Within DFT (r2SCAN), TiMnCo3Ge (P3m1) is found to have a volume of 12.1 Å³ per atom.
cubic germanium telluride was studied in r2SCAN+D4, where its volume equals 26.3 Å³ per atom. When it is measured, the volume is 26.81 Å³/atom (diffraction).
Within r2SCAN+rVV10, zinc chromate (ZnCrO4) (Cmcm, orthorhombic) is found to have a volume of 11.7 Å³ per atom.
dicesium hexachloroplutonate (Cs2PuCl6) (P-3m1, trigonal) was studied in r2SCAN+rVV10, where its volume equals 31.4 Å³ per atom. When it is measured, the volume is 32.26 Å³/atom (diffraction).
RuIrAgCu (P3m1, trigonal) was studied in DFT (LDA), where its volume equals 13.6 Å³ per atom.
CoMn2F6 (C2/c, monoclinic) was studied in r2SCAN+U, where its volume equals 11.1 Å³ per atom.
fluorite cadmium fluoride (Fm-3m, cubic) was studied in WC, where its volume equals 13.1 Å³ per atom. As measured, it has a volume of 13.03 Å³/atom (diffraction).
face-centered cubic lithium (biaxial ε_∥ = +3.6%, (110) plane) was studied in DFT (LDA), where its volume equals 19.6 Å³ per atom. Measurements on unstrained Li (Fm-3m) find a volume of 21.35 Å³/atom (diffraction).
Within DFT (r2SCAN), Fe2TaVO6 (R3, rhombohedral) is found to have a volume of 10.7 Å³ per atom.
niobium arsenide (NbAs) (I4_1md, tetragonal) was studied in DFT (r2SCAN), where its volume equals 17.6 Å³ per atom. In experiments on NbAs (I41md), the volume is 17.39 Å³/atom (diffraction).
Within r2SCAN+rVV10, HgTaO3 (P-31m, trigonal) is found to have a volume of 18.1 Å³ per atom.
Within hybrid DFT (HSE06), LuY2SbO6 (R3) is found to have a volume of 14.6 Å³ per atom.
Within DFT (PBE), zinc germanium nitride (ZnGeN2) (R-3m, rhombohedral) (biaxial ε_∥ = -2.4%, (0001) plane) is found to have a volume of 9.6 Å³ per atom. Experimentally, unstrained ZnGeN2 (Pna21) has a volume of 11.40 Å³/atom (diffraction).
Within DFT (r2SCAN), MgB4C2N2 (Pmc2_1, orthorhombic) is found to have a volume of 9.8 Å³ per atom.
Mn2BiSb (P6_3/mmc, hexagonal) was studied in DFT (r2SCAN), where its volume equals 23.5 Å³ per atom.
Gd5Si2Sb2 (Cmce, orthorhombic) was studied in DFT (PBE), where its volume equals 26.7 Å³ per atom.
Within DFT (r2SCAN), LuMnFe2 (R3m) is found to have a volume of 15.5 Å³ per atom.
Within DFT (LDA), B1 zinc oxide (at 12 gigapascals) is found to have a volume of 8.9 Å³ per atom. Experimentally, ZnO (P63mc) at ambient pressure has a volume of 11.90 Å³/atom (293 K, diffraction).
Within DFT (r2SCAN), germanium-I is found to have a volume of 22.9 Å³ per atom. Experiment gives it a volume of 22.63 Å³/atom (298 K, diffraction).
Sc2RuHg (P4/mmm, tetragonal) was studied in DFT (r2SCAN), where its volume equals 18.9 Å³ per atom.
Within DFT (r2SCAN), Th2Pd2Sn (P4/mbm) is found to have a volume of 24.0 Å³ per atom.
Within DFT (r2SCAN), CaAgPb (P6_3/mmc, hexagonal) is found to have a volume of 25.5 Å³ per atom.
FeV2Se4 (C2/m, monoclinic) was studied in DFT (r2SCAN), where its volume equals 19.3 Å³ per atom.
Within SevenNet-0 (machine-learned potential), NbSiC (P4/nmm, tetragonal) is found to have a volume of 12.3 Å³ per atom.
Within DFT (r2SCAN), Li10Cu2O7 (I-4m2, tetragonal) is found to have a volume of 8.5 Å³ per atom.
InAl2BN4 (P-42m, tetragonal) was studied in PET-MAD-S 1.6 (machine-learned potential), where its volume equals 10.2 Å³ per atom.
Within DFT (r2SCAN), TlGa(SO4)2 (P321) is found to have a volume of 14.5 Å³ per atom.
K4Li2BiSb (Amm2) was studied in HSE06+D3, where its volume equals 33.3 Å³ per atom.
NaPd2 (P6/mmm) was studied in DFT (r2SCAN), where its volume equals 16.9 Å³ per atom.
platinum (Pt) (Fm-3m, cubic) (at 5 gigapascals) was studied in DFT (LDA), where its volume equals 14.6 Å³ per atom. As measured, Pt (Fm-3m) at ambient pressure has a volume of 15.09 Å³/atom (diffraction).
Within DFT (PBEsol), kotulskite (palladium monotelluride) (-2.4% uniaxial strain parallel to [0001]) is found to have a volume of 20.8 Å³ per atom. In the lab, unstrained PdTe (P63/mmc) shows a volume of 21.17 Å³/atom (diffraction).
Within DFT (PBEsol), MnP-type vanadium arsenide is found to have a volume of 14.7 Å³ per atom.